Calculated properties

* C2HfTa (space group P4/mmm): r2SCAN meta-GGA minimum optical phonon frequency ω_min at the Γ point (imaginary modes negative) 160.3 cm⁻¹
* vacancy-ordered double perovskite Cs2TeCl6 (space group Fm-3m): DFT (PBEsol) minimum optical phonon frequency ω_min at the Γ point (imaginary modes negative) 43.91 cm⁻¹
* Cu2O with 10^15.1 lithium dopant atoms per cubic centimetre, synthesized at 630 °C with the anion share set to 1: HSE06 defect energies in mass-action equilibrium common logarithm of the solubility per cubic centimeter 21.30
* HgSe2Zn (space group R3m): PET-OMAD-S (machine-learned potential) incompressibility 55 GPa
* B1 ClRb: DFT (PBEsol) aggregate compressional wave velocity V_P 3.120 km/s, transverse sound velocity v_t of the polycrystalline aggregate 1.713 km/s, Debye temperature from elastic constants 173.8 K [lab value: longitudinal speed of sound = 3.068 km/s (rock salt, 300 K, Hill average of single-crystal elastic constants, resonance), transverse speed of sound = 1.657 km/s (NaCl structure, polycrystal, derived from elastic constants and density, VRH average), Debye temperature = 165 K (calorimetric, limit T to 0 K)]
* B2 GaRu: DFT (PBEsol) volume per atom 13.4 A^3/atom [lab value: volume = 13.64 Å³/atom (diffraction)]
* NOTa (space group Pnma): HSE06 hybrid DFT volume per atom 9.4 A^3/atom [lab value: NOTa (P21/c): volume = 10.76 Å³/atom (diffraction)]
* Mg5Pd8Tm3 (space group Pm-3m): r2SCAN meta-GGA ΔE_f -0.82 eV atom⁻¹